Computed values

formula & space group & method & bulk modulus [GPa] & lab value \\
\hline
tetragonal BaAg4Zn2 & I4/mmm, #139 & r2SCAN meta-GGA & 65 & - \\
orthorhombic Dy2Rh3Ge5 & Ibam, #72 & r2SCAN meta-GGA & 139 & - \\
tetragonal Y3Fe2B2N3 & I4/mmm, #139 & r2SCAN meta-GGA & 167 & - \\
hexagonal ScFe6Ge6 & P6/mmm, #191 & r2SCAN meta-GGA & 133 & - \\
In4GaSb5 & R3m & r2SCAN meta-GGA & 45 & - \\
Al2SiSe & I-42d & r2SCAN meta-GGA & 65 & - \\
rhombohedral Y3NbFe8 & R3m, #160 & r2SCAN meta-GGA & 113 & - \\
orthorhombic Sr2ZnRuO5 & Cmc2_1, #36 & r2SCAN meta-GGA & 94 & - \\
monoclinic SrTa2S6 & C2/m, #12 & r²SCAN+rVV10 & 48 & - \\
orthorhombic aluminium oxyhydroxide & Pmn2_1, #31 & r²SCAN+rVV10 & 180 & bulk modulus 162.9 GPa (single crystal, Brillouin scattering) \\
tetragonal PbCd4Se5 & I-4, #82 & GGA-PBEsol & 47 & - \\
monoclinic La2Ti4O11 & C2/c, #15 & r2SCAN meta-GGA & 144 & - \\
Ce2Co2Si5Ge & Amm2 & SevenNet-l3i5 (machine-learned potential) & 126 & - \\
monoclinic La6RhIr2 & C2/c, #15 & r2SCAN meta-GGA & 29 & - \\
tetragonal thorium oxysulfide & P4/nmm, #129 & r2SCAN meta-GGA & 143 & bulk modulus 201 GPa \\
half-Heusler LaPdBi & - & DFT-LDA & 87 & - \\
orthorhombic SrIrIn4 & Pmma, #51 & r2SCAN meta-GGA & 66 & - \\
trigonal dimanganese nitride & P-31m, #162 & r2SCAN meta-GGA & 107 & - \\
monoclinic Ba3Al2Bi4 & C2/c, #15 & r²SCAN+rVV10 & 30 & - \\
trigonal ZrTeSe & P3m1, #156 & r²SCAN+rVV10 & 30 & - \\
Ba2ZnBiP & P21/m & r²SCAN+rVV10 & 32 & - \\
trigonal Ni9Ge2Si & P-3m1, #164 & r2SCAN meta-GGA & 224 & - \\
tetragonal Ca5PtAg4 & P4/mmm, #123 & r2SCAN meta-GGA & 46 & - \\
Hf4TaN5 & I4/m & r2SCAN meta-GGA & 293 & - \\